| formula | symmetry | case | theory | result | observed |
|---|---|---|---|---|---|
| Ni3Si7P10 | Pmm2 | - | a learned potential, quasi-harmonic to first order, at constant pressure, on a structure that the potential relaxed and DFT didn't | heat capacity at constant pressure at 300 K by a learned potential 406 J/(mol K) | - |
| rock-salt CaS | - | at 2 GPa | GGA-PBE | mean linear thermal expansion coefficient at 300 K 12.40 10⁻⁶/K; mean Grüneisen parameter at 300 K 1.434; heat capacity at constant pressure at 300 K 46.66 J/(mol K); entropy at 298.15 K 55.48 J/(mol K) | CaS (B1, Fm-3m) at ambient pressure: standard entropy 56.5 J/(mol K) (298 K); CaS (Fm-3m) at ambient pressure: heat capacity 47.4 J/(mol K) (single crystal, 298 K); CaS (rock salt, Fm-3m) at ambient pressure: linear thermal expansion coefficient 17 10⁻⁶/K (298 K) |
| KCuSe | P63/mmc | element: Cu | PBEsol, harmonic | ratio of the lowest phonon gap's upper edge to its lower (1 if there is no gap) by PBEsol 1.1; zero-point energy by PBEsol 23.7 meV per atom; vibrational entropy at 298 K by PBEsol 119.1 J/(mol K); harmonic heat capacity at 298 K by PBEsol 72.3 J/(mol K); mean frequency of Cu's vibrations by PBEsol 131 cm⁻¹; root-mean-square displacement of Cu along one axis at 298 K by PBEsol 0.114 Å | - |
| SnZr₂B₂ | P6̄m2, No. 187 | - | a learned potential, quasi-harmonic to first order, at constant pressure, on a structure that the potential relaxed and DFT didn't | heat capacity at constant pressure at 300 K by a learned potential 98.5 J/(mol K) | - |
| Au₂PdTa | Pmmn, No. 59 | element: Au | a learned potential, harmonic, at constant volume, on a structure that the potential relaxed and DFT didn't | harmonic heat capacity at 298 K by a learned potential 96.8 J/(mol K) | - |
| NiRuNbSi₂ | I4̄m2, No. 119 | - | PET-OMAD-S (machine-learned potential) | lowest optical phonon at the zone centre (negative if imaginary) 112.1 cm⁻¹; mean linear thermal expansion coefficient at 300 K 8.365 10⁻⁶/K; mean Grüneisen parameter at 300 K 1.936; heat capacity at constant pressure at 300 K 109.95 J/(mol K); entropy at 298.15 K 137.05 J/(mol K) | - |
| Li2RhPb | F-43m | - | PBEsol, harmonic, at constant volume | harmonic heat capacity at 298 K by PBEsol 89.6 J/(mol K) | - |
| Rh₂AlCu₃O₆ | C2/m, No. 12 | - | GGA-PBEsol | mean electronic relative permittivity 8.950; mean linear thermal expansion coefficient at 300 K 4.614 10⁻⁶/K; mean Grüneisen parameter at 300 K 0.857; heat capacity at constant pressure at 300 K 222.0 J/(mol K); entropy at 298.15 K 226.9 J/(mol K); long-wavelength refractive index (mean over directions) 2.992 | - |
| ZnBa₂TeO₆ | Fm3̄m, No. 225 | - | a learned potential, harmonic, on a structure that the potential relaxed and DFT didn't | ratio of the lowest phonon gap's upper edge to its lower (1 if there is no gap) by a learned potential 1.07; zero-point energy by a learned potential 58.2 meV per atom; vibrational entropy at 298 K by a learned potential 228 J/(mol K) | - |
| rock-salt AgCl | Fm3̄m, No. 225 | at 2 GPa | PET-OMAD-S (machine-learned potential) | mean linear thermal expansion coefficient at 300 K 20.32 10⁻⁶/K; mean Grüneisen parameter at 300 K 1.907; heat capacity at constant pressure at 300 K 50.22 J/(mol K); entropy at 298.15 K 93.22 J/(mol K) | AgCl (Fm-3m) at ambient pressure: linear thermal expansion coefficient 30 10⁻⁶/K (293 to 333 K), Grüneisen parameter 2.08, heat capacity 51.6 J/(mol K) (300 K); AgCl (cubic, Fm-3m) at ambient pressure: standard entropy 96 J/(mol K) (298 K) |
| ordered La₃Al₀.₅In₀.₅N | Fm3̄m, No. 225 | - | GGA-PBEsol | mean linear thermal expansion coefficient at 300 K 7.753 10⁻⁶/K; mean Grüneisen parameter at 300 K 1.075; heat capacity at constant pressure at 300 K 121.05 J/(mol K); entropy at 298.15 K 200.30 J/(mol K) | - |
| SnGaPd₂ | P6₃/mmc, No. 194 | - | r²SCAN, harmonic, at constant volume | harmonic heat capacity at 298 K by r2SCAN 96.4 J/(mol K) | - |
| AuTbSi | P6₃mc, No. 186 | - | PBEsol, harmonic | vibrational entropy at 298 K by PBEsol 118.5 J/(mol K); lowest phonon among the waves that double the cell (negative if imaginary) by PBEsol 29 cm⁻¹; highest phonon at Γ without the LO shift by PBEsol 311 cm⁻¹; mean phonon frequency by PBEsol 150 cm⁻¹; zero-point energy by PBEsol 27.9 meV per atom; ratio of the lowest phonon gap's upper edge to its lower (1 if there is no gap) by PBEsol 1.08 | - |
| InGa₂As₂Sb | I4̄m2, No. 119 | - | GGA-PBEsol | lowest optical phonon at the zone centre (negative if imaginary) 52.14 cm⁻¹; mean linear thermal expansion coefficient at 300 K 6.126 10⁻⁶/K; mean Grüneisen parameter at 300 K 0.714; heat capacity at constant pressure at 300 K 142.50 J/(mol K); entropy at 298.15 K 223.62 J/(mol K) | - |
| zinc-blende InSb | - | - | GGA-PBEsol | mean linear thermal expansion coefficient at 300 K 5.330 10⁻⁶/K; mean Grüneisen parameter at 300 K 0.590; heat capacity at constant pressure at 300 K 48.50 J/(mol K); entropy at 298.15 K 88.82 J/(mol K) | linear thermal expansion coefficient 5 10⁻⁶/K (zincblende, 293 K), Grüneisen parameter 0.5 (298 K), heat capacity 48.8 J/(mol K) (zincblende, single crystal, 298 K), standard entropy 86.19 J/(mol K) (298 K) |
| CsRbPtP2 | Cmcm | element: Rb | r²SCAN+rVV10, harmonic | ratio of the lowest phonon gap's upper edge to its lower (1 if there is no gap) by r2SCAN 1.28; zero-point energy by r2SCAN 27.0 meV per atom; vibrational entropy at 298 K by r2SCAN 215.0 J/(mol K); mean frequency of Rb's vibrations by r2SCAN 70 cm⁻¹; mean force constant of Rb by r2SCAN 27 N/m; root-mean-square displacement of Rb along one axis at 0 K by r2SCAN 0.0566 Å | - |
| RhRuSb₂ | Pmn2₁, No. 31 | element: Sb | r²SCAN+rVV10, harmonic | ratio of the lowest phonon gap's upper edge to its lower (1 if there is no gap) by r2SCAN 1; zero-point energy by r2SCAN 29.7 meV per atom; vibrational entropy at 298 K by r2SCAN 134.4 J/(mol K); mean frequency of Sb's vibrations by r2SCAN 157 cm⁻¹; mean force constant of Sb by r2SCAN 194 N/m; root-mean-square displacement of Sb along one axis at 0 K by r2SCAN 0.0319 Å | - |
| InI | Cmcm | at 1 GPa | PET-OMAD-S (machine-learned potential) | lowest optical phonon at the zone centre (negative if imaginary) 31.56 cm⁻¹; mean linear thermal expansion coefficient at 300 K 34.01 10⁻⁶/K; mean Grüneisen parameter at 300 K 2.047; heat capacity at constant pressure at 300 K 52.58 J/(mol K); entropy at 298.15 K 113.54 J/(mol K) | InI (Cmcm) at ambient pressure: linear thermal expansion coefficient 72 10⁻⁶/K (along c, 295 K, room-temperature value quoted from Sidorov et al.), heat capacity 12.394 cal/(mol K) (298 K), standard entropy 131.5 J/(mol K) (298 K) |
| cubic ReO₃ | Pm3̄m, No. 221 | - | PBEsol, harmonic | ratio of the lowest phonon gap's upper edge to its lower (1 if there is no gap) by PBEsol 1.32; zero-point energy by PBEsol 78.0 meV per atom; vibrational entropy at 298 K by PBEsol 65.2 J/(mol K); harmonic heat capacity at 298 K by PBEsol 70.8 J/(mol K) | standard entropy 69.3 J/(mol K) (298 K), heat capacity 74.4 J/(mol K) (298 K) |
| ScNaTe₂ | R3̄m, No. 166 | - | self-consistent phonons (a learned potential corrected by r²SCAN+rVV10, on DFT's structure as the potential relaxed it when warm) | temperature from which it is stable by SCPH in a potential corrected to r2SCAN 0.0 K; static frequency of the softest mode that doubles the cell at 300 K by SCPH in a potential corrected to r2SCAN 33 cm⁻¹; static frequency of the lowest optical mode at Γ at 300 K by SCPH in a potential corrected to r2SCAN 90 cm⁻¹; lowest static frequency in the superlattice at 300 K by SCPH in a potential corrected to r2SCAN 33 cm⁻¹; vibrational entropy at 300 K by SCPH in a potential corrected to r2SCAN 158.4 J/(mol K); vibrational free energy at 300 K by SCPH in a potential corrected to r2SCAN -43.1 meV per atom | - |
| cassiterite (SnO₂) | - | - | PET-OMAD-S (machine-learned potential) | mean linear thermal expansion coefficient at 300 K 4.051 10⁻⁶/K; mean Grüneisen parameter at 300 K 0.844; heat capacity at constant pressure at 300 K 56.88 J/(mol K); entropy at 298.15 K 55.92 J/(mol K) | linear thermal expansion coefficient 4 10⁻⁶/K (tetragonal), Grüneisen parameter 0.88, heat capacity 52.59 J/(mol K) (298.15 K, evaluated compilation), standard entropy 49 J/(mol K) (298 K) |
| SnZrS₄ | I4̄, No. 82 | - | GGA-PBEsol | lowest optical phonon at the zone centre (negative if imaginary) 59.11 cm⁻¹; mean electronic relative permittivity 6.138; mean linear thermal expansion coefficient at 300 K 24.36 10⁻⁶/K; mean Grüneisen parameter at 300 K 0.439; heat capacity at constant pressure at 300 K 136.98 J/(mol K); entropy at 298.15 K 216.96 J/(mol K) | - |
| Ag₂Sc | I4/mmm, No. 139 | - | GGA-PBEsol | entropy at 298.15 K 113.52 J/(mol K) | - |
| TiSiC₂ | P4̄m2, No. 115 | - | GGA-PBEsol | lowest optical phonon at the zone centre (negative if imaginary) 136.1 cm⁻¹; mean linear thermal expansion coefficient at 300 K 1.660 10⁻⁶/K; mean Grüneisen parameter at 300 K 0.414; heat capacity at constant pressure at 300 K 64.44 J/(mol K); entropy at 298.15 K 51.44 J/(mol K) | - |